DFT results

At the PET-OMat-S+D3(BJ) (machine-learned potential) level, SrMg5Bi4 (P-3m1, trigonal) shows a volume of 29.2 Å³/atom.
According to r2SCAN meta-GGA, rock-salt scandium nitride (Fm-3m, cubic) has a rms displacement along one axis at 298 K (Sc) of 0.056 Å and a rms displacement along one axis at 298 K (N) of 0.061 Å.
According to HSE06 with spin–orbit coupling, electrons in LiLa2VO6 (P-1) (remark: The electrons are so heavy that they may hop rather than move in bands, which the calculation assumes) has a highest power factor over relaxation time (300 K) of 5.6 ×10¹⁰ W/(m K² s), a highest power factor over relaxation time (600 K) of 5.3 ×10¹⁰ W/(m K² s) and a highest power factor over relaxation time (900 K) of 4.5 ×10¹⁰ W/(m K² s).
At the r2SCAN meta-GGA level, La(CN2)Cl (P21/m, monoclinic) (T = 300 K) shows a cubic forces at classical thermal displacements percent of harmonic of 15, a four phonon percent of heat carrying phonons scattering of 7 and a tunnelling percent of conductivity of 5.
At the r2SCAN meta-GGA level, FrCu(SO4)2 (P-1, triclinic) shows a field gradient Vzz (S) of -3.89 ×10²¹ V/m², a field gradient's asymmetry (S) of 0.83, a quadrupole coupling size (S) of 6.53 MHz and a highest NQR line (S) of 3.63 MHz.
According to SG4, Sc4Ni3PtPd4Zn2Cd2 (Fmm2) has a density of states within about 0.4 eV of the Fermi level of 0.543 states/eV per atom.
At the r2SCAN+rVV10 level, Ba3PN (Pmc21, orthorhombic) shows a bulk over shear modulus of 2.77, a longitudinal sound speed of 3.05 km/s, a transverse sound speed of 1.50 km/s, a mean sound speed of 1.69 km/s, a Debye temperature of 160 K and a minimum lattice thermal conductivity of 0.34 W/(m K).
At the r2SCAN with spin–orbit coupling level, AgCuGa2O4 (P-6m2, hexagonal) (remark: The undoped crystal's own electrons and holes change the coefficient by 10 μV/K or more up to 10¹⁹ per cm³ at 600 K and up to 10²⁰ at 900 K, and the second set's often at heavier doping and lower temperature too. Those values, of which some even have their sign reversed, hang on the gap, and on giving electrons and holes the same relaxation time. r2SCAN usually makes a gap too narrow. HSE06 gives these bands a gap of 1.64 eV) shows a undoped Seebeck coefficient (600 K) of -313 μV/K and a undoped Seebeck coefficient (900 K) of -196 μV/K.
According to r2SCAN+D3(BJ)-ATM, the (110) surface of Ti4Mo (I4/m) (10.1 Å film) has a surface energy of 2.03 J/m2.
At the MACE-MPA-0 (machine-learned potential) level, MnNi5 (P4/mmm, tetragonal) (remark: not the ground state) shows an elastic constant C44 of 124.2 GPa, a Poisson's ratio (Hill average) of 0.279, a longitudinal speed of sound in a polycrystal of 5.746 km/s, a transverse speed of sound in a polycrystal of 3.179 km/s and an elastic Debye temperature of 471.7 K.
According to r2SCAN meta-GGA, Sr2Pt2Au (Immm, orthorhombic) has a shear modulus of 29.7 GPa, a Young's modulus of 79.6 GPa, a Poisson ratio of 0.34, a density of 10.6 g/cm³, a hydrostatic bulk modulus of 80.9 GPa and a universal anisotropy index of 0.69.
According to HSE06 hybrid DFT, MgRh5 (P-62m, hexagonal) has a density of states within about 0.2 eV of the Fermi level of 0.594 states/eV per atom.
According to r2SCAN+rVV10, Fm-3m RbCl(100)/P21/c TaON(100), coincidence cell 2 has a work of separation of 0.361 J/m², a shortest distance across of 2.56 Å and an interface dipole of -1.13 eV.
At the r2SCAN meta-GGA level, SrCoGa3 (P63/mmc) shows a states at the Fermi level per eV per atom of its element (Sr 4d) of 0.18, a states at the Fermi level per eV per atom of its element (Co 3d) of 0.54, a states at the Fermi level per eV per atom of its element (Ga 4s) of 0.016 and a states at the Fermi level per eV per atom of its element (Ga 4p) of 0.12.
At the r2SCAN+rVV10 level, AgHg2AlSe4 (I-42m, tetragonal) shows an energy above hull of 17 meV/atom, a cohesive energy of 2.87 eV/atom, a density of 6.66 g/cm³ and a formation energy with spin-orbit coupling of -0.470 eV/atom.
According to GGA-PBEsol, Mn2CoIn (F-43m, cubic) (under biaxial strain of +2.4% in the (001) plane) (remark: doubtful) has a net magnetic moment of 0.44 μB/atom. In experiments on unstrained Mn2CoIn (F-43m), the saturation moment per atom is 0.475 μB (polycrystal, 5 K, SQUID).
According to r2SCAN meta-GGA, SnB2O3F2 (P31m, trigonal) has a field gradient Vzz (Sn) of -17.4 ×10²¹ V/m², a field gradient's asymmetry (Sn) of 0.00, a field gradient Vzz (B) of 0.33 ×10²¹ V/m², a field gradient's asymmetry (B) of 0.00, a quadrupole coupling size (B) of 0.327 MHz and a highest NQR line (B) of 0.163 MHz.
According to r2SCAN meta-GGA, Zr4RhAg (P4/mmm) has a density of 7.83 g/cm³, an energy above competing phases of -3 meV/atom, a cohesive energy of 5.53 eV/atom and a states at Fermi level of 0.60 per eV per atom.
At the r2SCAN meta-GGA level, Sr2RhIrO8 (P-1, triclinic) shows a mean on site force constant (Sr) of 102 N/m, a mean on site force constant (Rh) of 553 N/m, a mean on site force constant (Ir) of 773 N/m and a mean on site force constant (O) of 207 N/m.
According to r2SCAN+rVV10, KGdMgTe3 (Cmcm, orthorhombic) has a sizes of spin moments (with spin-orbit coupling, Gd) of 7.00 μB.
According to r2SCAN meta-GGA, PtSi2 (Fm-3m, cubic) has a bulk modulus of 169 GPa.
At the r2SCAN with HSE06 band edges level, a P-on-Si substitution (P_Si) in calcium metasilicate-walstromite (most favourable growth environment for this defect, position 2i, (x, y, z) = (0.27, 0.77, 0.98)) (remark: further charges may be stable) shows a formation energy with Fermi level at valence band top (charge +1) of -3.14 eV and a formation energy with Fermi level at valence band top (charge -1) of 6.87 eV.
At the r2SCAN meta-GGA level, ordered CaPd2Ga1.5Al0.5 (P-4m2, tetragonal) shows a plasma frequency of 4.70 eV, a rms Fermi velocity of 5.83 ×10⁵ m/s, a resistivity times mean free path of 13.8 ×10⁻¹⁶ Ω m², a lowest plasma frequency of 4.15 eV, a highest plasma frequency of 4.95 eV and a resistivity times mean free path along best axis of 11.8 ×10⁻¹⁶ Ω m².
According to r2SCAN meta-GGA, Y2Pd3CuGa4 (P-4m2) has a plasma frequency of 5.26 eV, a rms Fermi velocity of 5.56 ×10⁵ m/s, a resistivity times mean free path of 10.7 ×10⁻¹⁶ Ω m², a lowest plasma frequency of 4.13 eV, a highest plasma frequency of 5.74 eV and a resistivity times mean free path along best axis of 9.16 ×10⁻¹⁶ Ω m².
According to r2SCAN+U, MnGa2WO8 (Cmmm) has an electron density of states mass of 0.85 m_e, an effective density of conduction states at 300 K of 2e+19 per cm³, a distance to the next conduction band of its spin of 0.45 eV, a hole mass of 2.0 m_e, a hole density of states mass of 2.0 m_e and an effective density of valence states at 300 K of 7.2e+19 per cm³.
At the r2SCAN+rVV10 level, Cs2TiSeS2 (Cmcm) shows a mean electron effective mass of 1.10 m_e.
At the r2SCAN+rVV10 level, Ca4O3(OH)2 (P-3m1, trigonal) (remark: has imaginary modes; without LO-TO splitting) shows a highest zone-center phonon frequency of 3804 cm-1.
According to r2SCAN meta-GGA, SrIrPdGa2 (P4/nmm, tetragonal) has a states at the Fermi level per eV per atom of its element (Sr 4d) of 0.33, a states at the Fermi level per eV per atom of its element (Ir 5d) of 0.49, a states at the Fermi level per eV per atom of its element (Pd 4d) of 0.30, a states at the Fermi level per eV per atom of its element (Ga 4s) of 0.063 and a states at the Fermi level per eV per atom of its element (Ga 4p) of 0.48.
According to r2SCAN+rVV10, non-crystalline SiTe5S4 (remark: a learned potential made the glass; its conductivities tend to be high) has a Cahill-Pohl minimum thermal conductivity at 300 K of 0.26 W/(m K), a Cahill-Pohl minimum thermal conductivity at high temperature of 0.27 W/(m K), a longitudinal speed of sound of 2.31 km/s and a transverse speed of sound of 1.25 km/s.
At the DFT-LDA level, ordered SnS0.25Te0.75 (R-3m, rhombohedral) (+2% axial strain in the [11-20] direction) (remark: doubtful: differences from other cells or methods may come from unequal k-meshes, smearings or other settings; without LO-TO splitting) shows a highest zone-center phonon frequency of 185 cm-1.
According to MACE-MPA-0 (machine-learned potential), ordered SnHg0.5Zn1.5Te3 (P3m1, trigonal) (remark: without LO-TO splitting) has a highest zone-center phonon frequency of 168 cm-1.
At the r2SCAN+U level, FePdPt2O6 (Cmmm, orthorhombic) shows a Neel temperature of 10 K, a mean field temperature of 18 K, a Curie Weiss temperature of -20 K, a magnon bandwidth of 2.7 meV, a fastest magnon speed of 1.1 km/s and a slowest magnon speed of 0.48 km/s.